DFT results

Calculations on Ag3Cu3P2S8 (P1) with r2SCAN yield a calculated least direct gap of 1.57 eV. As measured, Ag1.5Cu1.5PS4 (alloy, Pmn21) has a band gap of 2.37 eV (diffuse reflectance).
Calculations on Sr2Bi2S7 (Imma) with GAM yield a volume of 28.2 Å³/atom.
Calculations on Er1 Ga1 (Cmcm, #63) with r2SCAN+rVV10 (remark: 4f moments left out) yield a largest atomic moment of 0.08 μB, a magnetisation of 0.06 T, a size of the spin polarisation at Fermi level of 35 % and a lead of parallel spins over the best other order of 7 meV per magnetic atom. Experimentally, it has an ordered moment of 8.7 μB (for Er, 3 K, high-resolution neutron powder diffraction).
With revTPSS, we obtain for Nb2 Rh1 V1 (P4/mmm, #123) (+1.5% biaxial strain parallel to (001)) a volume of 15.9 Å³/atom.
Calculations on BaMg2Cu2 (I4/mmm) with HSE06 yield a lowest optical phonon at the zone centre (negative if imaginary) of 87.37 cm⁻¹.
Calculations on B2 Re1 Ta4 W2 (Cmmm, #65) with r2SCAN yield an energy of formation of -0.53 eV/atom.
Calculations on Sn on Ga's site next to a vacancy of As in zinc-blende GaAs (F-43m) with HSE06 (remark: Sn_Ga–v_As can rearrange into a lower defect; shallow levels aren't counted) yield a highest stable charge of 2 e.
Calculations on electrons in the conduction band of Cu1 In1 S1 Se2 Zr1 (Cmcm, #63) with HSE06+SOC yield a Seebeck coefficient at 300 K (doping 1e+18 per cm³) of -525 μV/K, a Seebeck coefficient at 300 K (doping 1e+19 per cm³) of -337 μV/K, a Seebeck coefficient at 300 K (doping 1e+20 per cm³) of -189 μV/K and a Seebeck coefficient at 300 K (doping 1e+21 per cm³) of -44 μV/K.
Calculations on Al1 Ru1 Y4 (C2/c, #15) with r2SCAN yield a width of hyperbolic range of 0.00 eV and a mean interband ε2 from 800 to 2500 nm of 34.
Calculations on chalcopyrite Ga0.5Al0.5As with r2SCAN+rVV10 yield a density of 4.52 g/cm³, an energy above competing phases of 4 meV/atom and a cohesive energy of 3.74 eV/atom.
With r2SCAN with HSE06 band edges, we obtain for a vacancy on the S sublattice (VS) in B4 Ca1 S7 (Pmn21, #31) (4b lattice site, (x, y, z) = (0.12, 0.33, 0.47), growth limit where this defect forms most easily) (remark: further charges may be stable) a formation energy with Fermi level at valence band top (charge +2) of -1.34 eV, a formation energy with Fermi level at valence band top (charge +1) of 0.90 eV, a formation energy with Fermi level at valence band top (charge 0) of 2.90 eV, a formation energy with Fermi level at valence band top (charge -1) of 5.16 eV and a formation energy with Fermi level at valence band top (charge -2) of 7.79 eV.
With r2SCAN+rVV10 with HSE06 band edges, we obtain for selenium (10-10) on top of cubic cadmium sulfide (111)A a valence offset (film less substrate) of 0.26 eV and a conduction offset (film less substrate) of -0.28 eV.
With r2SCAN with HSE06 band edges, we obtain for a Te-on-Zn antisite defect (TeZn) in ordered ZnTe0.5S0.5 (Cm, #8) (under growth conditions most conducive to the defect, on the 2a site at (0.23, 0, 0.75)) a formation energy with Fermi level at valence band top (charge +2) of 1.49 eV, a formation energy with Fermi level at valence band top (charge +1) of 1.56 eV, a formation energy with Fermi level at valence band top (charge 0) of 2.30 eV, a formation energy with Fermi level at valence band top (charge -1) of 3.51 eV and a formation energy with Fermi level at valence band top (charge -2) of 5.19 eV.
Calculations on a neutral Cu vacancy in Ag5CuSn2 (Fmm2) (32-atom cell) with HSE06 yield a density of states within about 0.4 eV of the Fermi level of 0.255 states/eV per atom.
Calculations on Ir9 Sc2 Zr1 (P4/mmm, #123) with r2SCAN yield a volume of 15.2 Å³/atom.
Calculations on La2NiIr4Ga3 (P-4m2) with r2SCAN yield a site moments (Ni) of 0.74 μB.
Calculations on Ge1 O4 Ti1 (I41md, #109) with derived from HSE06, and from the study of self-trapping (r2SCAN, with the carrier's self-interaction removed), with any spin-orbit correction yield a calculated band gap, with any spin-orbit shift, less the depth of the self-trapped electron's level of 2.52 eV.
With r2SCAN+rVV10, we obtain for Bi1 Ni2 Te3 (P-3m1, #164) an electrons per atom (filled shells, Te 5s) of 1.9, a band centre from the Fermi level (filled shells, Te 5s) of -11.87 eV, an electrons per atom (filled shells, Te 5p) of 4.2 and a band centre from the Fermi level (filled shells, Te 5p) of -3.70 eV.
With r2SCAN+SOC, we obtain for Co3 Rh1 Ti4 (R-3m, #166) a magnetic anisotropy constant of 0.0078 MJ/m³, a magnetic anisotropy energy of 0.0018 meV per magnetic atom and a spin magnetisation of 0.36 T.
Calculations on Mn2 O7 Rh2 (Fd-3m, #227) with r2SCAN+U yield a volume of 10.6 Å³/atom.
Calculations on Fm-3m ZrN(100) on P-4m2 Ga2AsP(100) [zincblende (110)] with r2SCAN+rVV10 yield a shortest distance across of 2.67 Å and an interface dipole of -2.61 eV.
Calculations on Al4 Ge2 Pt1 Y1 (R-3m, #166) with r2SCAN yield a reflectance (450 nm) of 51 %, a reflectance (550 nm) of 52 %, a reflectance (633 nm) of 51 % and a reflectance (650 nm) of 51 %.
With mTASK, we obtain for Cr2 Fe1 O8 Sr1 (P-3m1, #164) a net moment of 0.33 μB/atom.
Calculations on Br5 Cs1 Li1 Y1 (C2/c, #15) with r2SCAN+SOC yield a valence spin splitting of 0.00 meV, a valence spin splitting coefficient α of 0.00 eV Å, a conduction spin splitting of 0.00 meV and a conduction spin splitting coefficient α of 0.00 eV Å.
Calculations on Al1 Co2 Si2 (P-3m1, #164) with LDA yield a density of states within about 0.4 eV of the Fermi level of 0.339 states/eV per atom.
With r2SCAN+D3(BJ), we obtain for Pd1 S1 Ta1 Te3 (P3m1, #156) a lowest optical phonon at the zone centre (negative if imaginary) of 24.48 cm⁻¹.
With r2SCAN, we obtain for ZrFeSi (P4/nmm) a reflectance (450 nm) of 42 %, a reflectance (550 nm) of 51 %, a reflectance (633 nm) of 54 % and a reflectance (650 nm) of 54 %.
Calculations on PdNi5 (C2/m) (on the lattice of FeNi5) with r2SCAN yield a net moment of 0.65 μB/atom.
With r2SCAN, we obtain for Mg1 Pd9 Ta2 (I4/mmm, #139) a shear modulus of 74.3 GPa, a Young's modulus of 197 GPa, a Poisson ratio of 0.32, a density of 12.2 g/cm³, a hydrostatic bulk modulus of 185 GPa and a universal anisotropy index of 0.64.
Calculations on In5 La2 Pd3 (Cmc21, #36) with r2SCAN yield a resistivity times mean free path along worst axis of 44.4 ×10⁻¹⁶ Ω m².
With PET-OMat-S (machine-learned potential), we obtain for As2 Bi1 Ca3 H3 Zn3 (R3, #146) (remark: without LO-TO splitting) a top optical phonon of 1261 cm-1.
Calculations on ordered InP0.25Sb0.75 (R3m, #160) with rMS-RPBEl yield a calculated band gap of 0.00 eV.